DFT results

PBEsol predicts that COZr$_2$ (R$\bar{3}$m, #166) (at 6 GPa) has a resistivity from phonons at 300 K (in the basal plane) of 10.96 μΩ cm, a resistivity from phonons at 300 K (along c) of 27.71 μΩ cm, an electron-phonon coupling constant λ of 0.446 and an electrons' mean free path at 300 K of 8.323 nm.
r2SCAN predicts that MoNb$_3$W$_4$ (P4/mmm, #123) has a resistivity from phonons at 300 K (in the basal plane) of 4.215 μΩ cm, a resistivity from phonons at 300 K (along c) of 5.532 μΩ cm, an electron-phonon coupling constant λ of 0.227 and an electrons' mean free path at 300 K of 19.62 nm.
r2SCAN predicts that InMg$_5$ (P$\bar{6}$2m, #189) has a resistivity from phonons at 300 K (in the basal plane) of 7.813 μΩ cm, a resistivity from phonons at 300 K (along c) of 8.674 μΩ cm, an electron-phonon coupling constant λ of 0.385 and an electrons' mean free path at 300 K of 13.45 nm.
PBEsol predicts that Mg$_2$Si$_2$Sr (I4/mmm, #139) (on the lattice of BaMg2Si2) has a resistivity from phonons at 300 K (in the basal plane) of 44.86 μΩ cm, a resistivity from phonons at 300 K (along c) of 36.52 μΩ cm, an electron-phonon coupling constant λ of 0.349 and an electrons' mean free path at 300 K of 8.347 nm.
PBEsol predicts that aluminum (-3.6% uniaxial strain along [111]) (remark: doubtful: the cell may not be fully relaxed) has a resistivity from phonons at 300 K (in the basal plane) of 2.123 μΩ cm, a resistivity from phonons at 300 K (along c) of 2.349 μΩ cm, an electron-phonon coupling constant λ of 0.384 and an electrons' mean free path at 300 K of 24.72 nm. In experiments on unstrained Al (Fm-3m), the resistivity is 2.8 μΩ cm (293 K) and the electron–phonon coupling constant is 0.38 (by McMillan's formula, inverted McMillan formula from Tc and the Debye temperature). In experiments on unstrained Al (fcc, Fm-3m), the resistivity is 2.82 μΩ cm (293 K).